Simulation summary

Crystal & Space group & Theory & Remark & Result & lab value \\
\hline
Mn3V2SbO12 & Cc & r²SCAN+U & - & largest atomic moment 3.31 μB; magnetisation 0.74 T; lead of parallel spins over the best other order 25 meV per magnetic atom & - \\
LaMn$_2$Ni$_3$ & P6/mmm, No. 191 & r2SCAN & the magnetic order is undecided & largest atomic moment 3.68 μB; magnetisation 1.06 T; size of the spin polarisation at Fermi level 34 %; lead of parallel spins over the best other order 2 meV per magnetic atom & - \\
Nb$_4$Co$_7$Ga$_4$ & I$\bar{4}$2m, No. 121 & r2SCAN & the magnetic order is undecided & largest atomic moment 1.37 μB; magnetisation 0.34 T; size of the spin polarisation at Fermi level 29 %; lead of parallel spins over the best other order 2 meV per magnetic atom & - \\
BaNdV$_2$O$_6$ & Fm$\bar{3}$m, No. 225 & PBE & 4f moments left out & largest atomic moment 0.89 μB; magnetisation 0.00 T; size of the spin polarisation at Fermi level 0.0 %; lead of parallel spins over the best other order -73 meV per magnetic atom & - \\
Mn$_2$CoGe$_2$ & Amm2, No. 38 & r2SCAN & - & largest atomic moment 3.49 μB; magnetisation 1.26 T; size of the spin polarisation at Fermi level 27 %; lead of parallel spins over the best other order 36 meV per magnetic atom & - \\
V3OBr6 & C2/m & r²SCAN+rVV10 & - & largest atomic moment 2.51 μB; magnetisation 0.00 T; lead of parallel spins over the best other order -8 meV per magnetic atom & - \\
KFe$_2$Se$_3$ & Cmcm, No. 63 & r2SCAN & - & largest atomic moment 3.19 μB; magnetisation 0.00 T; lead of parallel spins over the best other order -467 meV per magnetic atom & ordered moment 2.1 μB (for Fe, give or take 0.1, at 5 K, by neutron diffraction, on a polycrystal) \\
Cs$_5$GdO$_4$ & Cm, No. 8 & r2SCAN & the magnetic order is undecided & largest atomic moment 6.80 μB; magnetisation 0.28 T; lead of parallel spins over the best other order 0.0 meV per magnetic atom & - \\
FeSb2 & Pnnm & r2SCAN & - & largest atomic moment 2.13 μB; magnetisation 0.00 T; size of the spin polarisation at Fermi level 0.0 %; lead of parallel spins over the best other order -24 meV per magnetic atom & - \\
FeTi2O5 & Cc & r²SCAN+U & - & largest atomic moment 3.40 μB; magnetisation 0.00 T; lead of parallel spins over the best other order -16 meV per magnetic atom & - \\
LiNi3AlO5 & Cm & r2SCAN & - & largest atomic moment 1.59 μB; magnetisation 0.00 T; lead of parallel spins over the best other order -93 meV per magnetic atom & - \\
CsFeSbBr$_6$ & P$\bar{1}$, No. 2 & r²SCAN+rVV10 & the magnetic order is undecided & largest atomic moment 3.58 μB; magnetisation 0.15 T; lead of parallel spins over the best other order 0.0 meV per magnetic atom & - \\
Cs2TiNiH6 & P4/mmm & r²SCAN+rVV10 & the magnetic order is undecided & largest atomic moment 0.55 μB; magnetisation 0.10 T; size of the spin polarisation at Fermi level 16 %; lead of parallel spins over the best other order 0.0 meV per magnetic atom & - \\
CrRhPt$_2$ & P4/mmm, No. 123 & r2SCAN & the magnetic order is undecided & largest atomic moment 2.90 μB; magnetisation 0.48 T; size of the spin polarisation at Fermi level 39 %; lead of parallel spins over the best other order 3 meV per magnetic atom & - \\
FeNbV$_2$O$_8$ & Cm, No. 8 & r²SCAN+U & - & largest atomic moment 3.91 μB; magnetisation 0.00 T; lead of parallel spins over the best other order -29 meV per magnetic atom & - \\
CaNiPd$_3$O$_8$ & R$\bar{3}$m, No. 166 & r²SCAN+U & - & largest atomic moment 1.72 μB; magnetisation 0.00 T; lead of parallel spins over the best other order -2 meV per magnetic atom & - \\
CsMoO(P2O7) & P21/c & r²SCAN+U & the magnetic order is undecided & largest atomic moment 0.43 μB; magnetisation 0.06 T & - \\
Sr$_4$Co$_2$Ti$_2$O$_{11}$ & I4/mmm, No. 139 & r2SCAN & - & largest atomic moment 1.60 μB; magnetisation 0.10 T; lead of parallel spins over the best other order 149 meV per magnetic atom & - \\
CoF$_4$ & Cccm, No. 66 & r²SCAN+U & - & largest atomic moment 2.26 μB; magnetisation 0.00 T; lead of parallel spins over the best other order -19.6 meV per magnetic atom & - \\
LiCa$_4$SnGe$_2$ & I4/mcm, No. 140 & r2SCAN & - & largest atomic moment 0.05 μB; magnetisation 0.02 T; size of the spin polarisation at Fermi level 40 % & - \\
Li$_5$Ti$_4$F$_{18}$ & R$\bar{3}$, No. 148 & r2SCAN & the magnetic order is undecided & largest atomic moment 0.59 μB; magnetisation 0.09 T; size of the spin polarisation at Fermi level 100 % & - \\
CoMn4S8 & C2/m & PBEsol & - & largest atomic moment 1.15 μB; magnetisation 0.00 T; size of the spin polarisation at Fermi level 0.0 %; lead of parallel spins over the best other order -10 meV per magnetic atom & - \\
VGeSi & P3$_2$12, No. 153 & r2SCAN & - & largest atomic moment 0.30 μB; magnetisation 0.09 T; size of the spin polarisation at Fermi level 26 %; lead of parallel spins over the best other order 3 meV per magnetic atom & - \\
KGd$_4$O$_2$N$_3$ & R$\bar{3}$m, No. 166 & r2SCAN & the magnetic order is undecided & largest atomic moment 6.92 μB; magnetisation 2.05 T; lead of parallel spins over the best other order 0.0 meV per magnetic atom & - \\
Fe$_7$As & C2/m, No. 12 & r2SCAN & - & largest atomic moment 2.78 μB; magnetisation 2.24 T; size of the spin polarisation at Fermi level 13 %; lead of parallel spins over the best other order 119 meV per magnetic atom & - \\
Tl$_2$Co$_3$O$_3$(SO$_4$)$_2$ & P321, No. 150 & r2SCAN & - & largest atomic moment 2.64 μB; magnetisation 0.00 T; lead of parallel spins over the best other order -111 meV per magnetic atom & - \\
ZnNi(CN)$_2$ & R3m, No. 160 & r2SCAN & the magnetic order is undecided & largest atomic moment 0.77 μB; magnetisation 0.17 T; size of the spin polarisation at Fermi level 17 %; lead of parallel spins over the best other order 0.0 meV per magnetic atom & - \\
FeF2 & Cm & PBE & - & largest atomic moment 3.46 μB; magnetisation 0.00 T; lead of parallel spins over the best other order -3 meV per magnetic atom & FeF2 (amorphous): saturation moment per atom 1.3 μB (film, approximate; saturated at high field, below 21 K, magnetization); FeF2 (rutile, P42/mnm): ordered moment 3.93 μB (single crystal, for Fe, high-energy nonresonant magnetic x-ray diffraction) \\
BaNdFe$_2$O$_5$ & P4/mmm, No. 123 & r²SCAN+U & 4f moments left out & largest atomic moment 3.70 μB; magnetisation 0.00 T; lead of parallel spins over the best other order -120 meV per magnetic atom & - \\
BaFe2O3Se & P-31m & PBE & - & largest atomic moment 3.05 μB; magnetisation 0.00 T; lead of parallel spins over the best other order -670 meV per magnetic atom & - \\
LaYb$_3$Pd$_4$ & Im$\bar{3}$m, No. 229 & r2SCAN & the magnetic order is undecided & largest atomic moment 0.26 μB; magnetisation 0.05 T; size of the spin polarisation at Fermi level 73 %; lead of parallel spins over the best other order 0.0 meV per magnetic atom & - \\
Na$_4$Fe$_5$O$_{10}$ & C2/m, No. 12 & r²SCAN+U & the magnetic order is undecided & largest atomic moment 3.98 μB; magnetisation 0.22 T; lead of parallel spins over the best other order -6 meV per magnetic atom & - \\